Computed values

[hybrid DFT (HSE06)] MgCdZn2S4 in #121: computed band gap = 3.21 eV
[r²SCAN with spin-orbit coupling in second variation] Sc5MgCo4 in R-3m: orbital moment of the most magnetic atom in r2SCAN = 0.051 μB
[DFT (r2SCAN)] SrLaReN4 in #11: computed band gap = 2.61 eV
[r²SCAN+rVV10] InPS4(100) covered by Cu(110): shortest distance across = 2.19 Å, interface dipole = -1.03 eV
[PBE+D3] fcc Ir: volume = 14.2 Å³/atom; vs measured: volume 14.15 Å³/atom (diffraction)
[DFT (r2SCAN)] Ag6Zn2Al3 in #166: interband ε2 (3 eV) = 6.1, interband ε2 (5 eV) = 3.1
[hybrid DFT (HSE06)] Li3LaAs2 in #164: computed band gap = 0.85 eV
[r²SCAN+rVV10] C19H16O2 in #2: nearest neighbours (C–H) = 1.08 Å, nearest neighbours (C–O) = 1.21 Å, nearest neighbours (C–C) = 1.35 Å